r2SCAN+U gives CoAsO4 in Cmcm an atomic volume of 11 Å3/atom.
r2SCAN meta-GGA gives zinc-blende indium phosphide in F-43m (+0.75% strain applied along the [110] axis) an atomic volume of 26 Å3/atom. When unstrained InP (F-43m) is measured, the volume is 25.27 Å³/atom (diffraction).
DFT (PBE) gives AuCuSn2 in P-3m1 an atomic volume of 21 Å3/atom.
r2SCAN meta-GGA gives CaScGe<sub>2</sub> in Pmmn an atomic volume of 22 Å3/atom.